First-principles data

Compound & Symmetry & System & experiment & Functional & Cell volume per atom [Å^3/atom] \\
\hline
Cs$_{3}$HSe$_{2}$O$_{8}$ phase III & - & - & Cs3HSe2O8 (P21/m): volume 18.88 Å³/atom (diffraction) & r2SCAN & 19.5 \\
Ga$_{3}$P$_{2}$As & P3m1, #156 & -2.25% biaxial strain parallel to (0001) & - & GFN1-xTB (tight binding) & 22.2 \\
CaLuThB$_{3}$N$_{6}$ & P$\bar{1}$, #2 & - & - & r2SCAN & 11.5 \\
Rb$_{4}$OBr$_{2}$ & I4/mmm, #139 & - & volume 36.52 Å³/atom (diffraction) & PBEsol & 35.6 \\
trigonal GeS3TeZr & P3m1 & - & - & rVV10 & 23.7 \\
Sc$_{2}$HfS$_{4}$ & Cmmm, #65 & - & - & SG4 & 18.8 \\
Ba$_{3}$Mg$_{2}$In$_{9}$ & Immm, #71 & - & - & r2SCAN & 29.2 \\
TiCu3Zn4 & P4/mmm & - & - & HSE06 & 13.7 \\
Na$_{2}$MgSn & P6$_{3}$/mmc, #194 & - & volume 27.85 Å³/atom (293 K, diffraction) & r2SCAN & 27.6 \\
CdZn$_{3}$S$_{3}$Se & R3m, #160 & - & - & SevenNet-0 (machine-learned potential) & 18.3 \\
Y$_{3}$Co$_{7}$Al$_{2}$ & R$\bar{3}$m, #166 & - & - & r2SCAN & 15.2 \\
Ca6PN2 & C2/m & - & - & r2SCAN & 24.4 \\
La$_{2}$Pt$_{4}$ZnAl$_{3}$ & P$\bar{4}$m2, #115 & - & - & r2SCAN & 19.5 \\
Sr$_{2}$Au$_{2}$GeSi & P4mm, #99 & - & - & r2SCAN & 24.7 \\
La$_{2}$Br$_{4}$ICl & Amm2, #38 & under 2 GPa & - & r2SCAN & 30.2 \\
Rh2Pt2Ni3Al7 & P4/mmm & - & - & PBEsol & 12.9 \\
C$_{4}$H$_{10}$N$_{12}$O$_{8}$ & C2/c, #15 & under 3 GPa & C4H10N12O8 (C2/c) at ambient pressure: volume 10.27 Å³/atom (296 K, diffraction) & r²SCAN+D3(BJ) & 8.6 \\
TlLa$_{12}$Ag$_{3}$Ge$_{4}$S$_{28}$ & P3, #143 & - & - & r²SCANh & 23.5 \\
BiCr$_{2}$WO$_{8}$ & Cmmm, #65 & - & - & r²SCAN+U & 11.4 \\
ScTi$_{3}$V$_{4}$Mo$_{4}$B$_{8}$C$_{4}$ & Amm2, #38 & - & - & PBEsol & 10.0 \\
AgC$_{4}$O$_{2}$Br$_{2}$ & P2$_{1}$/c, #14 & - & - & r²SCAN+rVV10 & 16.3 \\
Zr$_{2}$Mo$_{4}$In$_{3}$C$_{3}$ & C2/c, #15 & - & - & r2SCAN & 15.6 \\
Mg$_{2}$CdHgTe$_{4}$ & P3m1, #156 & -1% biaxial strain parallel to (0001) & - & SevenNet-l3i5+D3(BJ) (machine-learned potential) & 33.7 \\
Pb$_{4}$SSe$_{3}$ & P4/mmm, #123 & - & - & PBEsol & 27.8 \\
KAgF$_{5}$ & C2/m, #12 & - & - & r2SCAN & 14.7 \\
TaRuPt$_{2}$ & I4/mmm, #139 & - & - & r2SCAN & 15.2 \\
Ni$_{3}$Pt & I4/mmm, #139 & - & - & r2SCAN & 11.9 \\
Yb$_{2}$BiO$_{2}$(AsO$_{4}$) & Cmc2$_{1}$, #36 & - & - & r2SCAN & 14.8 \\
La$_{2}$NiP$_{2}$ & I4/mmm, #139 & -1.5% biaxial strain parallel to (100) & - & PBEsol & 23.2 \\
LaRhSn3 & P2/m & - & - & r2SCAN & 25.7 \\
CeY$_{2}$NpO$_{8}$ & Pmmm, #47 & - & - & r²SCAN+U & 12.7 \\
LuCo$_{2}$Ge$_{2}$ & I4/mmm, #139 & - & - & r2SCAN & 15.1 \\